Calculated properties

compound  symmetry  system  functional  calculated band gap [eV]  measured
MoW₃Te₈  Imm2, No. 44  under biaxial strain of -2% in the (010) plane  LDA  0.8  -
RbMgPdCl₆  C2, No. 5  -  HSE06  1.8  -
KNaSiF₆  P312, No. 149  -  HSE06  9.1  -
GaAl2N3  P3m1  -  HSE06@PBE  4.3  GaAl2N3 (alloy, P63mc): band gap 4.87 eV (film, optical transmittance and reflectance)
V₃CP  Cmcm, No. 63  -  PBEsol  0.0  -
Mn₁₅CrO₃₂  C2/m, No. 12  -  HSE06  2.4  -
Fe₆Al₃VSi₂  Cmmm, No. 65  ε_[001] = -0.8%, uniaxial  PBEsol  0.0  -
SrAgP₂O₇  P2₁/c, No. 14  -  r²SCAN  0.9  -